First-principles data

When BaS (No. 194) is calculated with DFT-HSE06, the calculated smallest direct gap is 3.16 eV and the calculated energy gap including spin-orbit interaction is 2.84 eV. Experiment gives BaS (NaCl type, Fm-3m) a smallest direct gap of 3.94 eV (single crystal, 2 K, direct gap at X point). Experiment gives BaS (phase not stated) a band gap of 3.81 eV (2 K, indirect, X-Γ).
We ran DFT-r2SCAN on CsLiSO3·2H2O (No. 8) and found that its elastic stiffness constant C46 is 1.6 GPa.
When La4Rh2Au (No. 122) is calculated with DFT-r2SCAN, the density of states at the Fermi energy is 0.95 per eV per atom.
When orthopyroxene MgGeO3 (-2.25% (001) biaxial strain, out-of-plane dimension fixed) is calculated with DFT-r2SCAN, the calculated min. direct gap is 4.053 eV. As measured, unstrained MgGeO3 (Pbca) has an optical gap of 5.68 eV (polycrystal, 295 K, diffuse reflectance).